Simulation summary

| Crystal | Symmetry | System | Method | Gibbs free energy relative to the stable Pourbaix phases at 1.23 V and pH 7 [eV per atom] | Dissolved plus gaseous atom fraction on an O- and H-free basis (pH = 7, E = 1.23 V) [%] | Volume ratio of oxygen-containing solid products to the parent phase at pH 7 and 1.23 V |
|---|---|---|---|---|---|---|
| GdAg8CuHg14Ga8S32 | P-4 | pH: 7 | a Pourbaix diagram (r2SCAN, with tabulated energies of ions and oxides) | 3.75 | 86 | 0.2 |